Computed values

Within r²SCAN, La2AgSn3 (space group Fmmm) is found to have an electrons per atom (filled shells, Sn 5s) of 1.3, a band centre from the Fermi level (filled shells, Sn 5s) of -7.95 eV, an electrons per atom (filled shells, Sn 5p) of 2.9 and a band centre from the Fermi level (filled shells, Sn 5p) of -2.74 eV.

čejkaite (sodium uranyl tricarbonate) (space group Cc) was studied in r²SCAN, where its hole Frohlich coupling equals 25.4 and its mean longitudinal polar phonon equals 43 meV.

Yb2Zn17 (space group R-3m) was studied in r²SCAN, where its permittivity at 633 nm (ε1) equals -5.1 and its permittivity at 633 nm (ε2) equals 25.

Within r2SCAN + spin-orbit coupling, MgSnN2 (space group Pna21) is found to have a undoped Seebeck coefficient with scattering by density of states (900 K) of -862 μV/K.

pseudocubic Si3P4 (space group P-43m) was studied in MACE-MPA-0 (machine-learned potential), where its shear modulus (Hill average) equals 36.98 GPa, its Young's modulus (Hill average) equals 94.95 GPa, its elastic constant C11 equals 109.2 GPa, its elastic constant C12 equals 55.29 GPa, its elastic constant C44 equals 45.72 GPa and its Poisson's ratio (Hill average) equals 0.284.

Within HSE06+D3, PtAl2Te4 (space group I4/m) is found to have a calculated least direct gap of 2.17 eV, a calculated band gap with spin-orbit coupling of 1.77 eV, a density of 6.71 g/cm³ and an energy above competing phases of 117 meV/atom.

NbOI2 (niobium oxide diiodide) (space group C2) was studied in r2SCAN+rVV10, where its formation energy equals -1.47 eV/atom.

ScCu2TaO6 (space group R3) was studied in PBEsol+SOC (remark: doubtful), where its largest spin moment on one atom equals 0.607 μB and its largest orbital moment on one atom, in size equals 0.081 μB.

Within rSCAN, strontium carbide-II is found to have a calculated smallest direct gap of 2.812 eV.

yellow-phase cesium tin iodide (space group Pnma) (r2SCAN+rVV10 optimized structure) was studied in r2SCAN0, where its calculated band gap equals 3.51 eV.

Within HSE06, Cs3TbEr2Se6 (space group C2/m) (remark: 4f levels left out) is found to have a calculated least direct gap of 3.05 eV.

Within r²SCAN, ScMg2Ru (space group Immm) is found to have a formation energy of -0.20 eV/atom.

Within r²SCAN, Zr6ZnO (space group P-1) is found to have a bulk modulus of 112 GPa.

ScOs2 (space group P63/mmc) was studied in r²SCAN, where its resistivity times mean free path along worst axis equals 17.9 ×10⁻¹⁶ Ω m².

LiAu3TiTe4 (space group P-43m) was studied in HSE06, where its calculated least direct gap equals 1.77 eV, its calculated band gap with spin-orbit coupling equals 1.43 eV and its calculated least direct gap with spin-orbit coupling equals 1.73 eV.

A vacancy on the N sublattice in ordered Sc0.25Ga0.75N (space group Cm) (2a (0.06, 0, 0.71)) was studied in HSE06 (remark: further charges may be stable), where its zero phonon line (electron capture at charge +2) equals 2.46 eV, its relaxation energy (electron capture at charge +2) equals 0.83 eV, its mean phonon energy (electron capture at charge +2) equals 43 meV, its lower bound on the Huang Rhys factor (electron capture at charge +2) equals 19.3, its classical barrier to nonradiative capture (electron capture at charge +2) equals 0.80 eV and its emission peak if radiative (electron capture at charge +2) equals 1.63 eV.

alpha-quartz silica (space group P3221) (under +3.6% shear between [11-20] and [0001]) was studied in HSE06, where its calculated band gap equals 7.61 eV. In experiments on unstrained SiO2 (quartz, P3121), the band gap is 9.0 eV (approximate).

MgFeGaO4 (space group P4122) was studied in HSE06, on the structure from r2SCAN, of the electrons alone, at long wavelengths, where its refractive index equals 1.995 and its birefringence equals 0.010.

Y3Pd8Cu (space group R3m) was studied in r²SCAN, where its permittivity at 633 nm (ε1) equals 1.1 and its permittivity at 633 nm (ε2) equals 22.

Fr6PbF8 (space group R-3) was studied in r²SCAN, where its mean Bader basin volume (Fr) equals 38.9 Å³, its mean Bader basin volume (Pb) equals 21.1 Å³ and its mean Bader basin volume (F) equals 17.9 Å³.

Cu3(SeO3)2Br2 (space group C2/m) (T = 300 K) was studied in r2SCAN+rVV10, where its lattice thermal conductivity (b) equals 3.2 W/(m K).

Within vdW-DF-cx, the neutral H interstitial in Cd2HgS3 (space group P63mc) (vs. pure elements, 36 atoms/cell) (remark: doubtful: it includes the strain energy of another functional's geometry) is found to have a formation energy of 1.34 eV.

Within r²SCAN, Cs2RbMnH6 (space group I4/mmm) is found to have a mean Bader charge (Cs) of 0.78 e, a mean Bader charge (Rb) of 0.78 e, a mean Bader charge (Mn) of 1.21 e and a mean Bader charge (H) of -0.59 e.

Within HSE06, ordered Ta0.5Nb0.5Te (space group P-62m) is found to have a longitudinal speed of sound in a polycrystal of 4.820 km/s, a transverse speed of sound in a polycrystal of 2.690 km/s and an elastic Debye temperature of 323.0 K.

Within r2SCAN+rVV10, Y2Rh3AuZn2(1 1 1) surface (space group P4/mmm) is found to have a surface energy of 1.46 J/m2.

ordered W0.5Mo0.5Se1.5S0.5 (space group P3m1) was studied in HSE06, where its calculated band gap equals 0.98 eV.

Within r²SCAN, In5Pb3 (space group P4/mmm) is found to have a width of hyperbolic range of 0.00 eV and a mean interband ε2 from 800 to 2500 nm of 55.

K substituting for Ba in Ba3Y2O6 (space group I4/mmm) (4e (0, 0, 0.18)) was studied in r2SCAN with HSE06 band edges, where its zero phonon line (electron capture at charge 0) equals 3.36 eV, its relaxation energy (electron capture at charge 0) equals 0.94 eV, its mean phonon energy (electron capture at charge 0) equals 42 meV, its lower bound on the Huang Rhys factor (electron capture at charge 0) equals 22.4, its classical barrier to nonradiative capture (electron capture at charge 0) equals 1.54 eV and its emission peak if radiative (electron capture at charge 0) equals 2.41 eV.

SrMg3Si3 (space group Cmcm) was studied in r²SCAN, where its shear modulus equals 45.6 GPa, its Young's modulus equals 108 GPa, its Poisson ratio equals 0.18, its density equals 2.64 g/cm³, its hydrostatic bulk modulus equals 57.0 GPa and its universal anisotropy index equals 0.05.

Within r2SCAN+rVV10, C12H12CdO6 (space group C2221) is found to have an electrons per atom (filled shells, O 2p) of 4.9 and a band centre from the valence band top (filled shells, O 2p) of -3.74 eV.

alpha-potassium bifluoride was studied in vdW-DF-cx (remark: without LO-TO splitting), where its highest zone-center phonon equals 1504 cm-1. In the lab, it shows a highest zone-centre phonon of 1450 cm⁻¹ (infrared absorption between 90 and 293 K).

Within r²SCAN, ScNiZn (space group Cmcm) is found to have a bulk modulus of 115 GPa.